DFT results

Task: estimate the r²SCAN+rVV10 result for monoclinic BaAg2SiSe2S2 in C2, no. 5.
Answer: elastic modulus c46 -4.8 GPa

Task: estimate the HSE06 result for LiBaSb in P63/mmc.
Answer: assured conduction-band density of states effective mass at the HSE06 level 1.06 m_0, minimum vertical separation between the two lowest conduction bands near the CBM (HSE06, up to 5 eV) 0.38 eV and limited conduction-band DOS effective mass from HSE06 1.06 m_0

Q: What does r2SCAN give for rhombohedral NiCoTe6 in R-3, no. 148?
A: The G-modulus is 22.9 GPa, the Young's modulus is 61.9 GPa, the negative ratio of transverse to axial strain is 0.35, the theoretical density is 7.72 g/cm^3, the K is 69.0 GPa and the A_U is 2.4.

Q: What does r²SCAN+rVV10 give for trigonal Cs2In6Ge3Te14 in P-3m1, no. 164?
A: The atomic volume is 37.6 Å^3/atom.
As measured, it has a volume of 37.08 Å³/atom (293 K, diffraction).

Task: estimate the r2SCAN result for hexagonal MoRuGe in P-6m2, no. 187.
Answer: G-modulus 98.3 GPa, Young's modulus 261 GPa, negative ratio of transverse to axial strain 0.33, theoretical density 10.3 g/cm^3, K 249 GPa and A_U 0.93

Task: estimate the r2SCAN result for Mg2Au6Zn in P42/mnm.
Answer: Fermi-level DOS including spin-orbit effects 0.25 per eV per atom

Task: estimate the r2SCAN result for hexagonal Co3Pd3GeSi2(11-21) surface in P-62m, no. 189.
Answer: γ_surf 1.40 J/m²

Q: What does r2SCAN give for trigonal Sr3Al2SbO9 in P-3m1, no. 164?
A: The maximum sphere-projected spin moment is 0.22 μB.

Task: estimate the r2SCAN result for Nb3B4 in Immm.
Answer: root mean square displacement (RMSD) of Nb along the crystallographic a axis at 298 K 0.044 Å, square root of the b-axis mean-square displacement of Nb at 298 K 0.046 Å, √⟨u_c²⟩ of Nb at 298 K 0.044 Å, root mean square displacement (RMSD) of B along the crystallographic a axis at 298 K 0.059 Å, square root of the b-axis mean-square displacement of B at 298 K 0.061 Å and √⟨u_c²⟩ of B at 298 K 0.061 Å

Task: estimate the r2SCAN result for orthorhombic Ca4Cu3Al in Pmm2, no. 25.
Answer: L* 85, color coordinate a* -3, b* 8 and C* (CIELAB color) 8

Task: estimate the r²SCAN+U+rVV10 result for monoclinic Rb2WBr4Cl2 in C2/m, no. 12.
Answer: size of the Cl NMR quadrupolar coupling C_Q 22.0 MHz and Cl NQR frequency ν_NQR (highest line) 11.4 MHz

Task: estimate the r²SCAN+rVV10 result for orthorhombic Rb2AuAs in Cmcm, no. 63.
Answer: bulk modulus K 22 GPa

Task: estimate the r2SCAN result for orthorhombic Ti3CS in Cmcm, no. 63.
Answer: principal EFG component V_zz at the C site -0.61 ×10²¹ V/m², asymmetry parameter of the electric field gradient at C 0.20, principal EFG component V_zz at the S site 3.82 ×10²¹ V/m², asymmetry parameter of the electric field gradient at S 0.66, size of the S NMR quadrupolar coupling C_Q 6.42 MHz and S NQR frequency ν_NQR (highest line) 3.44 MHz

Q: What does r²SCAN+U+rVV10 give for CsTlCoCl6 in C2?
A: The abs(m_spin) on Co (SOC) is 2.68 μB.

Task: estimate the r2SCAN result for tetragonal CsAgC2 in P42/mmc, no. 131.
Answer: energy above the convex hull 360 meV/atom, cohesive energy E_c 4.38 eV atom⁻¹ and theoretical density 3.63 g/cm^3

Task: estimate the HSE06 result for monoclinic FrAuSiS3 in C2/m, no. 12.
Answer: theoretical E_gap 2.93 eV